CoNi3Cu2 in P4mm
functional: PBEsol+DMFT
electronic specific heat coefficient: 84.78 mJ/(mol K²)

PtRu3 in Pm-3m
functional: PBEsol+DMFT
electronic specific heat coefficient: 12.964 mJ/(mol K²)

CaCuGa in Imm2
functional: r²SCAN
convex hull distance ΔE_hull: 7 meV/atom
atomisation energy per atom: 3.32 eV/atom
N(E_F): 0.49 per eV per atom
unrenormalized Sommerfeld coefficient γ_0: 3.45 mJ/(mol K²)
theoretical density: 4.95 g/cm³

TaNiGe in Pnma
functional: PBEsol+DMFT
electronic specific heat coefficient: 3.477 mJ/(mol K²)

SnGe2As3 in C2/m
functional: r2SCAN+rVV10
phonon entropy S_ph(50 K): 29.4 J/(mol K)
phonon entropy S_ph(100 K): 78.6 J/(mol K)
phonon entropy S_ph(200 K): 158.4 J/(mol K)
phonon entropy S_ph(298 K): 212.4 J/(mol K)
phonon entropy S_ph(600 K): 313.8 J/(mol K)
phonon entropy S_ph(1000 K): 389.4 J/(mol K)

NaLiNi2O4 in P-1
functional: PBEsol+DMFT
electronic specific heat coefficient: 41.184 mJ/(mol K²)

PbTaSe2 in P-6m2
functional: r²SCAN
convex hull distance ΔE_hull: 0.0 meV/atom
atomisation energy per atom: 4.72 eV/atom
N(E_F): 0.44 per eV per atom
unrenormalized Sommerfeld coefficient γ_0: 4.16 mJ/(mol K²)
theoretical density: 9.25 g/cm³
formation energy E_f calculated with spin–orbit coupling (SOC): -0.755 eV/atom
measured: Sommerfeld coefficient = 5.96 mJ/(mol K²) (from the heat capacity, on a single crystal)

Ba6S2I3Br in C2/m
functional: r2SCAN+rVV10
convex hull distance ΔE_hull: 25 meV/atom
atomisation energy per atom: 4.05 eV/atom
N(E_F): 0.48 per eV per atom
unrenormalized Sommerfeld coefficient γ_0: 13.4 mJ/(mol K²)
theoretical density: 5.04 g/cm³
formation energy E_f calculated with spin–orbit coupling (SOC): -1.927 eV/atom

CrMn2Pt9 in P4/mmm
functional: r²SCAN
convex hull distance ΔE_hull: 3 meV/atom
atomisation energy per atom: 5.54 eV/atom
N(E_F): 0.93 per eV per atom
unrenormalized Sommerfeld coefficient γ_0: 26.4 mJ/(mol K²)
theoretical density: 17.84 g/cm³
formation energy E_f calculated with spin–orbit coupling (SOC): -0.432 eV/atom

AcOBr in P4/nmm
functional: r²SCAN
phonon entropy S_ph(50 K): 15.0 J/(mol K)
phonon entropy S_ph(100 K): 40.8 J/(mol K)
phonon entropy S_ph(200 K): 78.9 J/(mol K)
phonon entropy S_ph(298 K): 105.0 J/(mol K)
phonon entropy S_ph(600 K): 154.8 J/(mol K)
phonon entropy S_ph(1000 K): 192.6 J/(mol K)

amorphous 65.2HfO2·8.7Al2O3·17.4ZrO2·8.7SiO2
functional: r2SCAN+rVV10
remark: a learned potential made the glass
vibrational entropy (300 K): 2.21 k_B per atom
zero point energy E_ZP: 74.0 meV/atom

TiAs2O7 in C2/c
functional: r²SCAN
phonon entropy S_ph(50 K): 11 J/(mol K)
phonon entropy S_ph(100 K): 43 J/(mol K)
phonon entropy S_ph(200 K): 114 J/(mol K)
phonon entropy S_ph(298 K): 177 J/(mol K)
phonon entropy S_ph(600 K): 318 J/(mol K)
phonon entropy S_ph(1000 K): 437 J/(mol K)

CaLaFe4Ge4 in P4/mmm
functional: PBEsol+DMFT
electronic specific heat coefficient: 50.35 mJ/(mol K²)

Mo6FeNi3N2 in P21
functional: r²SCAN
convex hull distance ΔE_hull: 20 meV/atom
atomisation energy per atom: 5.40 eV/atom
N(E_F): 0.59 per eV per atom
unrenormalized Sommerfeld coefficient γ_0: 16.7 mJ/(mol K²)
theoretical density: 9.49 g/cm³

Ca5Mg in P4/mmm
functional: r²SCAN
convex hull distance ΔE_hull: 11 meV/atom
atomisation energy per atom: 2.04 eV/atom
N(E_F): 1.06 per eV per atom
unrenormalized Sommerfeld coefficient γ_0: 15.06 mJ/(mol K²)
theoretical density: 1.58 g/cm³

Y3Ru2Si3 in Cmcm
functional: r²SCAN
convex hull distance ΔE_hull: 0.0 meV/atom
atomisation energy per atom: 5.78 eV/atom
N(E_F): 0.38 per eV per atom
unrenormalized Sommerfeld coefficient γ_0: 7.12 mJ/(mol K²)
theoretical density: 5.96 g/cm³

SrHg2O2Cl2 in P21/c
functional: r²SCAN
phonon entropy S_ph(50 K): 41.3 J/(mol K)
phonon entropy S_ph(100 K): 101.5 J/(mol K)
phonon entropy S_ph(200 K): 189.0 J/(mol K)
phonon entropy S_ph(298 K): 249.2 J/(mol K)
phonon entropy S_ph(600 K): 364.0 J/(mol K)
phonon entropy S_ph(1000 K): 451.5 J/(mol K)

VIrGa in P-62m
functional: PBEsol+DMFT
electronic specific heat coefficient: 5.121 mJ/(mol K²)

La8Ga2Al in C2/m
functional: r²SCAN
convex hull distance ΔE_hull: 87 meV/atom
atomisation energy per atom: 3.98 eV/atom
N(E_F): 0.79 per eV per atom
unrenormalized Sommerfeld coefficient γ_0: 20.6 mJ/(mol K²)
theoretical density: 6.08 g/cm³

MgRuPtAl in F-43m
functional: PBEsol+DMFT
electronic specific heat coefficient: 3.180 mJ/(mol K²)

NbTaGe in I4/mmm
functional: PBEsol+DMFT
electronic specific heat coefficient: 4.122 mJ/(mol K²)

amorphous 40.2Nb2O5·42.5TiO2·17.3La2O3
functional: r2SCAN+rVV10
remark: a learned potential made the glass
vibrational entropy (300 K): 2.42 k_B per atom
zero point energy E_ZP: 69.0 meV/atom

Ru6ZnAl5 in Immm
functional: r²SCAN
convex hull distance ΔE_hull: 46 meV/atom
atomisation energy per atom: 5.33 eV/atom
N(E_F): 0.87 per eV per atom
unrenormalized Sommerfeld coefficient γ_0: 24.6 mJ/(mol K²)
theoretical density: 8.41 g/cm³

PrMo2Si2C in P4/mmm, under biaxial strain of -1.5% in the (001) plane
functional: PBEsol+DMFT
electronic specific heat coefficient: 7.926 mJ/(mol K²)

Co in P4132
functional: PBEsol+DMFT
electronic specific heat coefficient: 16.59 mJ/(mol K²)
measured: Co (P63/mmc): Sommerfeld coefficient = 4.73 mJ/(mol K²) (low-temperature specific heat)

Zr15N16 in P-1
functional: r²SCAN
convex hull distance ΔE_hull: 10 meV/atom
atomisation energy per atom: 7.14 eV/atom
N(E_F): 0.29 per eV per atom
unrenormalized Sommerfeld coefficient γ_0: 21.4 mJ/(mol K²)
theoretical density: 6.91 g/cm³

B1 BaO
functional: r2SCAN, harmonic, at constant volume
r2SCAN harmonic phonon heat capacity at 298 K: 47.0 J/(mol K)
measured: heat capacity = 47.45 J/(mol K) (298 K)

ordered Hf0.5Zr4.5In in P4/mmm
functional: r²SCAN
convex hull distance ΔE_hull: 30 meV/atom
atomisation energy per atom: 5.37 eV/atom
N(E_F): 0.86 per eV per atom
unrenormalized Sommerfeld coefficient γ_0: 12.18 mJ/(mol K²)
theoretical density: 7.50 g/cm³
formation energy E_f calculated with spin–orbit coupling (SOC): -0.179 eV/atom

ScCuSn in P-62m
functional: r²SCAN
convex hull distance ΔE_hull: 93 meV/atom
atomisation energy per atom: 4.24 eV/atom
N(E_F): 0.18 per eV per atom
unrenormalized Sommerfeld coefficient γ_0: 1.29 mJ/(mol K²)
theoretical density: 6.65 g/cm³
formation energy E_f calculated with spin–orbit coupling (SOC): -0.515 eV/atom

Zn3Ti2O7 in Cmc21
functional: r²SCAN
phonon entropy S_ph(50 K): 16 J/(mol K)
phonon entropy S_ph(100 K): 60 J/(mol K)
phonon entropy S_ph(200 K): 158 J/(mol K)
phonon entropy S_ph(298 K): 242 J/(mol K)
phonon entropy S_ph(600 K): 425 J/(mol K)
phonon entropy S_ph(1000 K): 571 J/(mol K)

Zr5Al3N in P63/mcm
functional: PET-MAD corrected by r2SCAN, by thermodynamic integration
heat of fusion by a potential corrected by DFT: 259.2 kJ/mol
ΔV/V on melting (DFT-corrected MLIP): 4.7 %
melting temperature: 2018 K

Li4Ga3Si3O12Cl in P-43n
functional: r²SCAN
phonon entropy S_ph(50 K): 23 J/(mol K)
phonon entropy S_ph(100 K): 90 J/(mol K)
phonon entropy S_ph(200 K): 244 J/(mol K)
phonon entropy S_ph(298 K): 382 J/(mol K)
phonon entropy S_ph(600 K): 702 J/(mol K)
phonon entropy S_ph(1000 K): 973 J/(mol K)